First-principles data

According to GGA-PBEsol, Al3 N2 P1 (P3m1) has an electrical resistivity at 300 K of 45.2 uOhm cm.
In experiments on Al (Fm-3m), the resistivity is 2.67 μΩ cm (fcc, 293 K). At the r²SCAN level, Al (Fm-3m) shows an electrical resistivity at 300 K of 2.1 uOhm cm.
At the r²SCAN level, B4 C1 Sc1 Ti2 (R-3m) shows an electrical resistivity at 300 K of 9.8 uOhm cm.
Experimentally, unstrained NbN (phase not stated) has a resistivity of 78 μΩ cm. At the r²SCAN level, delta′-NbN (P63/mmc) (under biaxial strain of +2.4% in the (0001) plane) shows an electrical resistivity at 300 K of 19.1 uOhm cm.
At the r²SCAN level, potarite (PdHg) (P4/mmm) shows an electrical resistivity at 300 K of 4.3 uOhm cm.
Measurements on RuAl (Pm-3m) find a resistivity of 14.3 μΩ cm (polycrystal, 300 K, van der Pauw). According to GGA-PBEsol, B2 RuAl has an electrical resistivity at 300 K of 6.7 uOhm cm.
At the r²SCAN level, Al2 Cu1 Ni1 (P4/mmm) shows an electrical resistivity at 300 K of 5.7 uOhm cm.
According to r²SCAN, B1 H4 K3 Rb1 (P-4m2) has an electrical resistivity at 300 K of 16.5 uOhm cm.
When ZrC (Fm-3m) is measured, the resistivity is 68 μΩ cm. At the GGA-PBEsol level, rock salt ZrC (Fm-3m) shows an electrical resistivity at 300 K of 16.1 uOhm cm.
At the r²SCAN level, Ru2GeTi (P4/mmm) shows an electrical resistivity at 300 K of 26.7 uOhm cm.
According to GGA-PBEsol, B3 Sn1 (R-3m) has an electrical resistivity at 300 K of 13.8 uOhm cm.
At the GGA-PBEsol level, Ca1 Os2 Si2 (I4/mmm) shows an electrical resistivity at 300 K of 20.6 uOhm cm.
At the r²SCAN level, C1 N1 Ti2 (I41/amd) shows an electrical resistivity at 300 K of 14.7 uOhm cm.
Experimentally, Ta (Im-3m) has a resistivity of 12.4 μΩ cm (bulk). At the GGA-PBEsol level, Ta (Im-3m) (remark: doubtful) shows an electrical resistivity at 300 K of 12.5 uOhm cm.
At the GGA-PBEsol level, inverse perovskite La3InN shows an electrical resistivity at 300 K of 33.3 uOhm cm.
According to r²SCAN, B2 C2 In1 Ti4 (R3m) has an electrical resistivity at 300 K of 14.5 uOhm cm.
Experiment gives unstrained TiC (Fm-3m) a resistivity of 70 μΩ cm (ceramic, 293 K). At the GGA-PBEsol level, rock salt TiC (-1.5% strain along [111], no Poisson relaxation) shows an electrical resistivity at 300 K of 11.3 uOhm cm.
According to GGA-PBEsol, hexagonal MoP (-1.5% strain along [11-20], no Poisson relaxation) has an electrical resistivity at 300 K of 9.7 uOhm cm.
At the GGA-PBEsol level, C14 Laves phase ScTc2 shows an electrical resistivity at 300 K of 75.7 uOhm cm.
At the r²SCAN level, La4PSe3 (Pm-3m) shows an electrical resistivity at 300 K of 20.0 uOhm cm.
At the r²SCAN level, Mo2 N3 Ta1 (P-62m) shows an electrical resistivity at 300 K of 28.4 uOhm cm.
As measured, unstrained Ca (Fm-3m) has a resistivity of 3.6 μΩ cm (298 K, conductivity). According to GGA-PBEsol, alpha-Ca (under biaxial strain of -1% in the (111) plane) has an electrical resistivity at 300 K of 10.3 uOhm cm.
At the r²SCAN level, Be2 H1 Ni4 (P4/mmm) shows an electrical resistivity at 300 K of 6.8 uOhm cm.
In the lab, Al9 Ba1 Co2 (P6/mmm) shows a resistivity of 16 μΩ cm (hexagonal BaFe2Al9 type, single crystal, along c, 300 K, four-probe resistance). According to GGA-PBEsol, Al9 Ba1 Co2 (P6/mmm) has an electrical resistivity at 300 K of 15.6 uOhm cm.
When Hf1 S1 Si1 (P4/nmm) is measured, the resistivity is 33 μΩ cm (PbFCl-type tetragonal, single crystal, in the basal plane, 300 K, electrical transport). According to GGA-PBEsol, Hf1 S1 Si1 (P4/nmm) has an electrical resistivity at 300 K of 15.8 uOhm cm.
Experimentally, unstrained C1 Y2 (R-3m) has a resistivity of 217 μΩ cm (polycrystal, 300 K). At the GGA-PBEsol level, C1 Y2 (R-3m) (ε_[0001] = -1.5%, uniaxial) shows an electrical resistivity at 300 K of 53.7 uOhm cm.
According to r²SCAN, In1 Mg2 (P-62m) has an electrical resistivity at 300 K of 13.2 uOhm cm.
At the GGA-PBEsol level, Rh3 Tc1 (P-3m1) shows an electrical resistivity at 300 K of 10.1 uOhm cm.
At the GGA-PBEsol level, phi-AgIn2 (under biaxial strain of +1% in the (001) plane, other dimensions fixed) shows an electrical resistivity at 300 K of 11.1 uOhm cm.
According to r²SCAN, La1 Zn5 (P6/mmm) has an electrical resistivity at 300 K of 30.7 uOhm cm.
At the GGA-PBEsol level, ordered Zr0.5Ti0.5N (P-6m2) shows an electrical resistivity at 300 K of 15.8 uOhm cm.
Measurements on Ir (Fm-3m) find a resistivity of 5.3 μΩ cm (293 K). At the r²SCAN level, face-centered cubic Ir shows an electrical resistivity at 300 K of 4.7 uOhm cm.